## Sc2NiZnC (No. 123)
r2SCAN meta-GGA results
imaginary part of the interband dielectric function at 3 eV: 10
imaginary part of the interband dielectric function at 5 eV: 5.8

## ZrO2 (Pca21), (210) surface
r2SCAN+rVV10 results
surface electron affinity E_ea calculated with a semilocal XC functional: 2.44 eV
surface semilocal IP: 6.84 eV
experiment: ZrO2 (phase not stated): surface electron affinity 2.5 eV

## Hf2ON2 (No. 1), F on the O site, Wyckoff position 1a at (0.52, 0.99, 0.7), chemical potentials most favourable to the defect
r2SCAN with HSE06 band edges results
defect formation energy ΔH_D,q (q = +1, E_F = E_V): -1.51 eV
defect formation energy ΔH_D,q (q = 0, E_F = E_V): 1.64 eV

## Ta3Nb7 (No. 12)
PET-MAD-S 1.6 (machine-learned potential) results
polycrystalline shear modulus in the Voigt-Reuss-Hill approximation: 19.02 GPa
E_Hill: 54.01 GPa
Voigt-Reuss-Hill Poisson ratio ν_VRH: 0.420
longitudinal wave speed c_L in a polycrystal: 3.564 km/s
S-wave velocity of the polycrystalline material: 1.323 km/s
Debye temperature Θ_D from the average sound velocity: 169.8 K
experiment: Nb0.7Ta0.3 (alloy, Im-3m): Debye temperature 263 K (calorimetric, low-temperature specific heat)

## FrCu3O2 (No. 164)
r2SCAN meta-GGA results
3d orbital population per Cu atom (occupied states): 9.6
occupied Cu 3d band centre relative to the VBM: -2.29 eV
2p orbital population per O atom (occupied states): 5.1
occupied O 2p band centre relative to the VBM: -4.76 eV

## CmPt2 (No. 227), (111) surface, outermost layer 3 Pt, subsurface Cm
r2SCAN meta-GGA results
E_vac − E_F: 4.92 eV

## CsAgPuTe3 (No. 63)
r2SCAN+rVV10 results
electron DOS effective mass: 11 m_e
electron effective density of states (Nc) at room temperature: 9.4e+20 per cm³
ΔE to next CB (same spin): 0.00 eV
m_h: 1.7 m_e
density-of-states mass m_d* for holes: 4.0 m_e
VB effective density of states at room temperature: 2e+20 per cm³

## β-tellurium dioxide
r2SCAN+rVV10 results
one-dimensional rms displacement of Te atoms at 298 K: 0.097 Å
one-dimensional rms displacement of O atoms at 298 K: 0.117 Å

## Rh5In7 (No. 107)
r2SCAN meta-GGA results
(ρλ)_max (worst transport axis): 30.2 ×10⁻¹⁶ Ω m²

## BiNi2BP2O10 (P21/m), at 300 K
r2SCAN+U results
frequency at 50% cumulative lattice thermal conductivity: 52 1/cm
frequency at 90% cumulative lattice thermal conductivity: 201 1/cm

## Pt2S3 (R-3m), (0001) surface, ending in S over Pt, S and S
r2SCAN+rVV10 results
surface formation energy: 0.21 J m-2

## SrAlSiN3 (No. 9), gap: HSE06, wavelength: 589, thickness: 500
r2SCAN with independent particles and HSE06's gap, at 589 nm results
index of refraction at λ = 589 nm (if hν is below the direct bandgap): 2.12
optical birefringence at λ = 589 nm (provided ħω is below the direct bandgap): 0.066